Simulation summary

At the r2SCAN, harmonic level, BeS3Si (space group P4_2/mnm) shows a r2SCAN ratio of the top to the bottom of the first phonon gap (1 if gapless) of 1.12, a zero-point energy (ZPE) calculated with r2SCAN of 63.3 meV/atom and a S_vib(298 K, r2SCAN) of 98.5 J/(mol K). At the r2SCAN, harmonic level, LaN3Ta (space group P2_1/c) shows a r2SCAN ratio of the top to the bottom of the first phonon gap (1 if gapless) of 1, a zero-point energy (ZPE) calculated with r2SCAN of 64.9 meV/atom and a S_vib(298 K, r2SCAN) of 107.5 J/(mol K). As measured, NiSi (Pnma) has a standard entropy of 44.4 J/(mol K) (298 K). At the r2SCAN, harmonic level, epsilon-FeSi-type nickel monosilicide (NiSi) shows a r2SCAN ratio of the top to the bottom of the first phonon gap (1 if gapless) of 1.13, a zero-point energy (ZPE) calculated with r2SCAN of 44.0 meV/atom and a S_vib(298 K, r2SCAN) of 50.8 J/(mol K). At the r2SCAN, harmonic level, Cu2ScTe4Y (space group P2/m) shows a r2SCAN ratio of the top to the bottom of the first phonon gap (1 if gapless) of 1, a zero-point energy (ZPE) calculated with r2SCAN of 21.9 meV/atom and a S_vib(298 K, r2SCAN) of 337.6 J/(mol K). At the harmonic phonons (r2SCAN, with PBEsol+U's Born charges) level, cupromolybdite (Cu3Mo2O9) shows a r2SCAN ratio of the top to the bottom of the first phonon gap (1 if gapless) of 1.1, a zero-point energy (ZPE) calculated with r2SCAN of 67.3 meV/atom, a S_vib(298 K, r2SCAN) of 316 J/(mol K) and a constant-volume heat capacity at 298 K (r2SCAN, harmonic approximation) of 265 J/(mol K). When Sb2Te2S (R-3m) is measured, the standard entropy is 200.2 J/(mol K) (298 K, EMF of concentration cells). According to r2SCAN+rVV10, harmonic, Sb2Te2S (space group R-3m) (element: Sb) has a r2SCAN ratio of the top to the bottom of the first phonon gap (1 if gapless) of 1, a zero-point energy (ZPE) calculated with r2SCAN of 19.5 meV/atom, a S_vib(298 K, r2SCAN) of 226.0 J/(mol K), a r2SCAN Sb-projected mean phonon frequency ⟨ω⟩ of 93 cm⁻¹, a r²SCAN average force constant of antimony of 78 N/m and a one-dimensional root-mean-square displacement of antimony at 0 K from r2SCAN of 0.044 angstrom. At the r2SCAN, harmonic level, Al3La12N6Th (space group P4/mmm) shows a r2SCAN ratio of the top to the bottom of the first phonon gap (1 if gapless) of 1.14, a zero-point energy (ZPE) calculated with r2SCAN of 29.5 meV/atom and a S_vib(298 K, r2SCAN) of 814 J/(mol K). According to r2SCAN, harmonic, MgPb15Te16 (space group Im-3m) has a r2SCAN ratio of the top to the bottom of the first phonon gap (1 if gapless) of 1.13, a zero-point energy (ZPE) calculated with r2SCAN of 12.3 meV/atom and a S_vib(298 K, r2SCAN) of 1795 J/(mol K). According to r2SCAN, harmonic, KAu2Cd3 (space group P6/mmm) has a r2SCAN ratio of the top to the bottom of the first phonon gap (1 if gapless) of 1, a zero-point energy (ZPE) calculated with r2SCAN of 16.0 meV/atom and a S_vib(298 K, r2SCAN) of 303.6 J/(mol K). According to r2SCAN, harmonic, ZnAlON (space group R3m) has a r2SCAN ratio of the top to the bottom of the first phonon gap (1 if gapless) of 1.06, a zero-point energy (ZPE) calculated with r2SCAN of 79.9 meV/atom and a S_vib(298 K, r2SCAN) of 62.4 J/(mol K). At the r2SCAN, harmonic level, Mg2NbN3 (space group P21/c) shows a r2SCAN ratio of the top to the bottom of the first phonon gap (1 if gapless) of 1, a zero-point energy (ZPE) calculated with r2SCAN of 73.8 meV/atom and a S_vib(298 K, r2SCAN) of 93.0 J/(mol K). At the r2SCAN, harmonic level, Pt7Sc (space group Fm-3m) shows a r2SCAN ratio of the top to the bottom of the first phonon gap (1 if gapless) of 1.15, a zero-point energy (ZPE) calculated with r2SCAN of 23.6 meV/atom and a S_vib(298 K, r2SCAN) of 317.6 J/(mol K). Experiment gives WB (tetragonal, I41/amd) a standard entropy of 33.1 J/(mol K) (298 K). According to r2SCAN, harmonic, tungsten monoboride (WB) (space group Pnma) has a r2SCAN ratio of the top to the bottom of the first phonon gap (1 if gapless) of 2.28, a zero-point energy (ZPE) calculated with r2SCAN of 67.6 meV/atom and a S_vib(298 K, r2SCAN) of 42.2 J/(mol K). At the r2SCAN, harmonic level, Pt5SiTi (space group P4/mmm) shows a r2SCAN ratio of the top to the bottom of the first phonon gap (1 if gapless) of 1.27, a zero-point energy (ZPE) calculated with r2SCAN of 31.0 meV/atom and a S_vib(298 K, r2SCAN) of 239.4 J/(mol K). According to r2SCAN, harmonic, Mg5O15Ta4 (space group P1) has a r2SCAN ratio of the top to the bottom of the first phonon gap (1 if gapless) of 1.02, a zero-point energy (ZPE) calculated with r2SCAN of 72.5 meV/atom and a S_vib(298 K, r2SCAN) of 403 J/(mol K). At the r2SCAN, harmonic level, Zr4Mo3Re3Tc2 (space group P-6m2) shows a r2SCAN ratio of the top to the bottom of the first phonon gap (1 if gapless) of 1, a zero-point energy (ZPE) calculated with r2SCAN of 28.7 meV/atom and a S_vib(298 K, r2SCAN) of 413 J/(mol K).